Simulation summary

When Y4Ir in Pbcm is calculated with r2SCAN meta-GGA, the mean atomic volume is 29 Å³/atom.
We ran r2SCAN meta-GGA on CaRuH3 in Pm-3m and found that its mean atomic volume is 9 Å³/atom.
When wurtzite InN in P63mc (+2.4% biaxial strain in the (0001) plane) is calculated with DFT (PBEsol), the mean atomic volume is 16 Å³/atom. When unstrained InN (P63mc) is measured, the volume is 15.39 Å³/atom (diffraction).
When Ba4In2N in #65 is calculated with r2SCAN meta-GGA, the mean atomic volume is 35 Å³/atom.
When Ca3BN3 in #123 (-3.6% equibiaxial strain in (001)) is calculated with DFT (PBEsol), the mean atomic volume is 14 Å³/atom. Experimentally, unstrained Ca3BN3 (P4/mmm) has a volume of 14.78 Å³/atom (diffraction).
We ran r2SCAN meta-GGA on Ca5MgB2N6 in Pmm2 and found that its mean atomic volume is 14 Å³/atom.
We ran r2SCAN meta-GGA on CeMg2Ga2 in #123 and found that its mean atomic volume is 22 Å³/atom.
We ran PBE+D3 on Na2HgO2 in #139 (-4.5% equibiaxial strain in (001)) and found that its mean atomic volume is 15 Å³/atom. In experiments on unstrained Na2HgO2 (I4/mmm), the volume is 15.58 Å³/atom (diffraction).
We ran DFT-LDA on B2NP in #8 (-0.75% uniaxial strain parallel to [010]) and found that its mean atomic volume is 10 Å³/atom.
When CaH in Fm-3m is calculated with r2SCAN meta-GGA, the mean atomic volume is 17 Å³/atom.
When ScNbVMo in Pm is calculated with PET-OMAD-S (machine-learned potential), the mean atomic volume is 16 Å³/atom.
When alpha-B is calculated with PET-MAD-S 1.6 (machine-learned potential), the mean atomic volume is 7 Å³/atom. When it is measured, the volume is 7.32 Å³/atom (diffraction).
We ran GFN1-xTB (tight binding) on AlAs (2 GPa) and found that its mean atomic volume is 21 Å³/atom. When AlAs (F-43m) at ambient pressure is measured, the volume is 22.67 Å³/atom (diffraction).
When MgPbSnSe3 in #156 is calculated with BLYP, the mean atomic volume is 28 Å³/atom.
We ran r2SCAN+rVV10 on LiSnP in #166 and found that its mean atomic volume is 20 Å³/atom.
When Na3La3Sn2Se8 in #5 is calculated with HSE06 hybrid DFT, the mean atomic volume is 28 Å³/atom.